{"formula": "ScGa3N4", "sg": "Cm", "case": "magnesium dopant on a scandium site", "xc": "r2SCAN with HSE06 band edges", "remark": "further charges may be stable", "emission linewidth at 300 K for electron capture by the 0 charge state [eV]": 0.45}
{"formula": "Ag2SnSe3", "sg": "Imm2", "case": "p-type carriers", "xc": "r2SCAN+SOC", "remark": "The undoped crystal's own electrons and holes change the coefficient by 10 μV/K or more up to 10²⁰ per cm³ at 300 K, up to 10²⁰ at 600 K and up to 10²⁰ at 900 K, and the second set's often at heavier doping and lower temperature too. Those values, of which some even have their sign reversed, hang on the overlap, and on giving electrons and holes the same relaxation time. r2SCAN can close a real gap", "maximum S²σ/τ at 900 K for abs(S) ≥ 100 μV/K [×10¹⁰ W/(m K² s)]": 15}
{"formula": "Ir2Cu2Zn3", "sg": "P-1", "xc": "r²SCAN", "electronic DOS at the Fermi energy [per eV per atom]": 0.45}
{"formula": "Ca4AsPO", "sg": "I4mm", "case": "self-trapped electron", "xc": "r²SCAN", "remark": "no self-trapped carrier was found", "energy gain of the trapped state over the delocalized state [eV]": 0.00}
{"formula": "HfZnGa", "sg": "Imma", "xc": "r²SCAN", "volume per atom [A^3/atom]": 16.3}
{"formula": "PbTi2O5", "sg": "C2", "xc": "HSE", "calculated electronic band gap [eV]": 3.73}
{"formula": "orthorhombic Sb2Se3(100) on cubic ErAuSn(110)", "xc": "r2SCAN+rVV10 with HSE06 band edges", "remark": "4f levels left out", "valence band offset of the film with respect to the substrate [eV]": -1.09, "conduction band offset of the film with respect to the substrate [eV]": 0.22}
{"formula": "LiTa3O8", "sg": "C2/c", "case": "O 1s", "xc": "HSE", "binding energy with respect to the top of the valence band [eV]": 526.49}
{"formula": "Sc6InS4", "sg": "Cmcm", "xc": "r²SCAN", "number of electrons in occupied 3p states per S atom": 4.7, "occupied S 3p band center relative to the Fermi level [eV]": -5.59}
{"formula": "Sc6Hf2Zr", "sg": "P-6m2", "xc": "r²SCAN", "electronic DOS at the Fermi energy [per eV per atom]": 0.95}
{"formula": "SrH2S2", "case": "freestanding sheet, parallel-stacked bilayer, H on top of Sr", "xc": "DFT-LDA", "electron affinity [eV]": 1.86}
{"formula": "Ba3B2Te6", "sg": "R-3c", "xc": "HSE", "calculated direct band gap [eV]": 2.46}
{"formula": "Ca2MgPd3As4", "sg": "P-4m2", "xc": "r²SCAN", "unscreened free-electron (Drude) plasma energy [eV]": 3.33, "smallest principal Drude plasma energy ħω_p [eV]": 2.53, "energy of the lowest-lying plasmon [eV]": 14.83, "negative of the ratio of the real to the imaginary part of the permittivity at 633 nm": 0.17, "solar energy absorption of an opaque layer [%]": 48, "daylight transmittance of a 10 nm film [%]": 53}
{"formula": "BaPdSiGe2", "sg": "I4mm", "xc": "PET-OMat-S (machine-learned potential)", "G_VRH [GPa]": 34.08, "Hill-averaged Young's modulus [GPa]": 87.48, "elastic constant C11 [GPa]": 102.5, "elastic constant C12 [GPa]": 53.80, "elastic constant C13 [GPa]": 48.72, "elastic constant C33 [GPa]": 98.53}
{"formula": "lithium nickel phosphate", "sg": "Cc", "xc": "r2SCAN+U", "volume per atom [A^3/atom]": 10.2, "experiment": "LiNiPO4 (Pnma): volume = 9.81 Å³/atom (diffraction)"}
{"formula": "TiSSe", "sg": "C2", "case": "C2 order", "xc": "GGA-PBEsol", "E − E(I212121 ordering) [meV/atom]": 0.003}
{"formula": "Ca2Co2Ge2C", "sg": "C2/m", "xc": "r²SCAN", "remark": "metallic, and in good metals electrons carry most of the heat", "bulk/shear modulus ratio": 1.56, "longitudinal wave velocity [km s⁻¹]": 5.42, "transverse sound velocity [km s⁻¹]": 3.19, "Debye-averaged speed of sound [km s⁻¹]": 3.53, "Debye temp. [K]": 413, "κ_ph,min [W/(m·K)]": 1.0}
{"formula": "ErTeI", "sg": "Pmmn", "xc": "r2SCAN+rVV10", "number of electrons in occupied 5d states per Er atom": 1.9, "number of electrons in occupied 5s states per Te atom": 1.7, "barycentre of the filled part of the Te 5s band referenced to the valence band edge E_v [eV]": -10.35, "number of electrons in occupied 5p states per Te atom": 4.6, "barycentre of the filled part of the Te 5p band referenced to the valence band edge E_v [eV]": -1.86, "number of electrons in occupied 5p states per I atom": 5.3}
{"formula": "C15H15F3O", "sg": "P2_1", "xc": "r2SCAN+rVV10", "number of electrons in occupied 2p states per F atom": 5.1, "barycentre of the filled part of the F 2p band referenced to the valence band edge E_v [eV]": -6.36}
{"formula": "Sb11S18", "sg": "P1", "xc": "r2SCAN+rVV10", "nearest-neighbour Sb–S distance [angstrom]": 2.36}
{"formula": "HfZr3O8", "sg": "P-1", "xc": "r²SCAN", "m_h* (Fröhlich model) [m0]": 2.8, "Frohlich mass (electron) [m0]": 2.1}
{"formula": "Sc3AsP2", "sg": "Pnma", "xc": "r²SCAN", "ħω_p [eV]": 2.38, "root-mean-square Fermi velocity [×10⁵ m/s]": 6.35, "ρ_0 × λ [×10⁻¹⁶ Ω m²]": 57.4, "min. plasma freq. [eV]": 2.37, "Drude plasma energy (maximum over directions) [eV]": 2.41, "product of bulk resistivity and mean free path (ρ_0λ) along the optimal axis [×10⁻¹⁶ Ω m²]": 57.1}
{"formula": "CsTlSc2Br8", "sg": "R-3", "xc": "r2SCAN+rVV10", "density of states effective mass for electrons [m0]": 12, "conduction band effective density of states N_c at 300 K [per cm³]": 1e+21, "energy separation between the two lowest conduction bands [eV]": 0.00, "effective hole mass [m0]": 8.6, "m_dh* [m0]": 9.4, "effective density of states in the valence band at 300 K [per cm³]": 7.3e+20}
{"formula": "SrPtAl4", "sg": "Cmcm", "xc": "r²SCAN", "Fermi-level DOS including spin-orbit effects [per eV per atom]": 0.28}
{"formula": "L21 NdAu2In", "xc": "r²SCAN", "unscreened free-electron (Drude) plasma energy [eV]": 5.81, "energy of the lowest-lying plasmon [eV]": 12.06, "negative of the ratio of the real to the imaginary part of the permittivity at 633 nm": 1.4, "solar energy absorption of an opaque layer [%]": 30, "daylight transmittance of a 10 nm film [%]": 40, "average interband contribution to Im(ε) in the 800–2500 nm range": 47}
{"formula": "Co3MnSe4", "sg": "P-43m", "xc": "r²SCAN", "F_vib(50 K) [meV/atom]": 30, "F_vib(100 K) [meV/atom]": 26, "F_vib(200 K) [meV/atom]": 6, "F_vib(298 K) [meV/atom]": -25, "F_vib(600 K) [meV/atom]": -162, "F_vib(1000 K) [meV/atom]": -403}
{"formula": "tetragonal BaHI(001) on cubic GaN(110)", "xc": "r2SCAN+rVV10 with HSE06 band edges", "valence band offset of the film with respect to the substrate [eV]": -0.01, "conduction band offset of the film with respect to the substrate [eV]": 0.48}
{"formula": "skutterudite CoAs3", "sg": "Im-3", "xc": "LAK", "calculated direct band gap [eV]": 0.23, "experiment": "band gap = 0.25 eV (skutterudite, approximate)"}
{"formula": "AsSe2", "sg": "C2", "case": "Cl on Se's site, site 4c at 0.17 0.79 0.85", "xc": "r2SCAN+rVV10 with HSE06 band edges", "number of unpaired spins in charge state +1": 0.00, "number of unpaired spins in charge state 0": 1, "number of unpaired spins in charge state -1": 0.00}
{"formula": "Y2Co3NiP4", "sg": "P-4m2", "xc": "r²SCAN", "4d-projected local density of states at the Fermi level per eV per yttrium atom": 0.33, "3d-projected local density of states at the Fermi level per eV per cobalt atom": 0.42, "3d-projected local density of states at the Fermi level per eV per nickel atom": 0.28, "3p-projected local density of states at the Fermi level per eV per phosphorus atom": 0.18}
{"formula": "aluminum nitride", "case": "carbon dopant on a nitrogen site paired with a boron dopant on an aluminum site", "xc": "r²SCAN", "(+2/0) level relative to the valence band maximum [eV]": 0.48, "(0/-1) level relative to the valence band maximum [eV]": 1.51}
{"formula": "CsCuO", "sg": "Cmcm", "case": "at a temperature of 300 K", "xc": "r2SCAN+rVV10", "frequency ω at which the normalized cumulative κ_L of 100 nm grains reaches 50% [1/cm]": 48, "frequency ω at which the normalized cumulative κ_L of 100 nm grains reaches 90% [1/cm]": 231}